Calculated properties

Calculations on ordered Zr$_{0.75}$Ti$_{0.25}$TaSi (space group I4mm) with r2SCAN meta-GGA yield a volume of 17.8 Å³/atom.
Calculations on CaZn4SeTe4 (space group Imm2) with r2SCAN+D3(BJ) yield a volume of 29.4 Å³/atom.
Calculations on CuGa$_2$Ge$_4$O$_{12}$ (space group C2) with r2SCAN+U+rVV10 yield a volume of 12.1 Å³/atom.
Calculations on Ag2USe3 (space group P21/m) with r2SCAN+rVV10 yield a volume of 24.1 Å³/atom.
Calculations on CuCr4VS8 (space group Pmma) with r2SCAN meta-GGA yield a volume of 17.7 Å³/atom.
With r2SCAN meta-GGA, we obtain for Sr$_2$WO$_4$S (space group P2$_1$/c) a volume of 19.3 Å³/atom.
Calculations on Ta3Mo4Cr (space group P4/mmm) with r2SCAN meta-GGA yield a volume of 15.9 Å³/atom.
With r2SCAN meta-GGA, we obtain for V$_2$PdSi$_2$ (space group P4/mbm) ((001) in-plane biaxial strain of -0.75%) a volume of 13.3 Å³/atom.
Calculations on Tl$_5$CrSe$_4$ (space group C2/m) with r2SCAN+rVV10 yield a volume of 27.7 Å³/atom.
With r2SCAN meta-GGA, we obtain for Na6MgAl4SnO12 (space group C2) a volume of 10.0 Å³/atom.
Calculations on Cs$_2$MgSn (space group Cmcm) with r2SCAN meta-GGA yield a volume of 48.1 Å³/atom.
Calculations on Ta$_3$Ni$_7$ (space group P$\bar{1}$) with r2SCAN meta-GGA yield a volume of 12.4 Å³/atom.
Calculations on ordered SrZn$_{0.5}$Cd$_{1.5}$GeSi (space group C2) with r2SCAN meta-GGA yield a volume of 22.3 Å³/atom.
Calculations on Tm$_2$Pd$_2$In (space group P4/mbm) with r2SCAN meta-GGA yield a volume of 21.0 Å³/atom.
Calculations on ordered Ga$_{0.625}$Al$_{0.375}$As (space group R3m) (R3m ordering, 38% unlike pairs) with DFT (PBEsol) yield a volume of 22.8 Å³/atom.
With r2SCAN meta-GGA, we obtain for Ti5B4C3 (space group P-3m1) a volume of 9.3 Å³/atom.
With r2SCAN meta-GGA, we obtain for MnAu5 (space group P4/mmm) a volume of 17.2 Å³/atom.
Calculations on a random alloy of LaLu0.5Rh0.5O3 (space group Pnma) with r2SCAN meta-GGA yield a volume of 13.5 Å³/atom.
Calculations on Ba$_4$WSnO$_8$ (space group P4/mmm) with SCAN yield a volume of 15.9 Å³/atom.
Calculations on HfZr$_4$Cu (space group P4/mmm) with r2SCAN meta-GGA yield a volume of 21.1 Å³/atom.
With r2SCAN+rVV10, we obtain for Cs$_2$Dy$_2$NpS$_6$ (space group C2/m) a volume of 30.9 Å³/atom.
With DFT (PBEsol), we obtain for PtNi2In4 (space group R-3m) (-1.5% uniaxial strain along [0001]) a volume of 18.9 Å³/atom.
With r2SCAN+D3(BJ), we obtain for ZnCuO$_2$ (space group P4/mmm) a volume of 9.3 Å³/atom.
Calculations on L12 TiPt$_3$ (space group Pm$\bar{3}$m) (under 8 GPa pressure) with MEAM (force field) yield a volume of 14.9 Å³/atom. Experimentally, TiPt3 (Pm-3m) at ambient pressure has a volume of 14.80 Å³/atom (diffraction).